1. Ba₃In₂As₂P₂ [Cm], (001) biaxial strain, ε = -1.5%: HSE06 lattice constant a 14.68 Å, lattice constant b 4.362 Å, lattice constant c 10.21 Å, density 5.210 g/cm³, mean distance to the nearest neighbour 2.784 Å, shortest distance from Ba to its first shell of neighbours 3.144 Å
2. triclinic rubrene (C42H28) [P-1]: HSE06+D3 lattice constant a 6.998 Å, lattice constant b 8.445 Å, lattice constant c 11.93 Å, density 1.317 g/cm³, mean distance to the nearest neighbour 1.145 Å; vs experiment: a = 8.095, b = 11.075, c = 11.901 Å (153 K, X-ray diffraction, on the paper's own axes)
3. Fr₂CdTe₂ [Ibam], substitutional S impurity at the Te site, substituted fraction x = 1/12: HSE06 lattice constant a 8.106 Å, lattice constant b 15.63 Å, lattice constant c 7.490 Å, mean distance from the doped site to its 2 nearest neighbours 2.579 Å, change in volume per atom -1.887 %
4. Ga2AlP3 [Cmc21]: r²SCAN lattice constant a 3.852 Å, lattice constant b 20.00 Å, lattice constant c 6.345 Å, density 3.524 g/cm³, mean distance to the nearest neighbour 2.361 Å, mean distance from P to its 4 nearest neighbours 2.365 Å
5. 1T-TiS2 [P-3m1]: HSEsol lattice constant a 3.376 Å, lattice constant c 5.830 Å; vs experiment: a = 3.408, c = 5.7 Å (hexagonal)
6. FeGaGe [F-43m]: r²SCAN (remark: doubtful: a missing or small moment may come from starting with too little spin, or none) lattice constant a 5.609 Å, density 7.460 g/cm³, mean distance to the nearest neighbour 2.429 Å
7. Na2Rh [Fm-3m], at 4 GPa: r²SCAN lattice constant a 6.358 Å, density 3.848 g/cm³, mean distance to the nearest neighbour 2.753 Å, shortest distance from Na to its first shell of neighbours 2.753 Å, longest distance from Na to its first shell of neighbours 2.753 Å, change in volume -21.99 %
8. Nb₁₁Ru [Immm], uniaxial strain ε = +1.5% along [010]: r²SCAN lattice constant a 4.649 Å, lattice constant b 6.654 Å, lattice constant c 13.67 Å, density 8.823 g/cm³, mean distance to the nearest neighbour 2.793 Å, shortest distance from Nb to its first shell of neighbours 2.773 Å